TaPCl10 (P-1) was studied in r2SCAN+rVV10, where its V<sub>zz</sub> at the P nucleus equals 0.34 ×10²¹ V/m² and its P quadrupolar asymmetry parameter η<sub>Q</sub> equals 0.54.
Within DFT-r2SCAN, Ba<sub>2</sub>PdGe<sub>3</sub> (Fmmm) is found to have an avg. Im ε<sub>inter</sub> for λ from 800 to 2500 nm of 20.
hafnium tin carbide MAX phase (P6<sub>3</sub>/mmc) was studied in HSE06+D3, where its modulus of elasticity in shear (isotropic) equals 108 GPa, its isotropic modulus of elasticity E equals 266 GPa, its ν<sub>iso</sub> equals 0.229, its C11 equals 295 GPa, its C12 equals 72.9 GPa and its C13 equals 113 GPa. In the lab, it shows a Young's modulus of 237 GPa.
Within PET-OMAD-S (machine-learned potential), cadmium monoxide (CdO) (Pm-3n) is found to have an isotropic aggregate V<sub>P</sub> of 4.316 km s⁻¹, a v<sub>t</sub> (polycrystal) of 1.489 km s⁻¹ and a θ<sub>D</sub> from the mean sound velocity of 186.0 K. In experiments on CdO (NaCl structure, Fm-3m), the Debye temperature is 255 K (diffraction, divalent-ion scattering factors, X-ray Debye-Waller factors).
Within DFT-PBEsol, Ni4Rh5Cu (P4/mmm) is found to have a mean atomic volume of 12.1 A^3/atom.
Na<sub>3</sub>Y<sub>2</sub>ScSe<sub>6</sub> (C2/m) was studied in r2SCAN+rVV10, where its electron effective mass along the b axis equals 0.52 mₑ, its effective electron mass at 9° to the a direction equals 0.58 mₑ and its electron effective mass m<sub>e</sub>* at 9° from the (001) normal equals 0.86 mₑ.
Within DFT-r2SCAN, CuPdSe<sub>4</sub> (C2/m) is found to have a V<sub>zz</sub> at the Cu nucleus of -2.06 ×10²¹ V/m², a Cu quadrupolar asymmetry parameter η<sub>Q</sub> of 0.22, an unsigned quadrupole coupling constant (QCC) of Cu of 11.0 MHz and a highest pure quadrupole resonance frequency of copper of 5.53 MHz.
Within DFT-r2SCAN, K<sub>2</sub>Pd(SeO<sub>4</sub>)<sub>2</sub> (P-1) is found to have an electron band mass of 6.20 mₑ.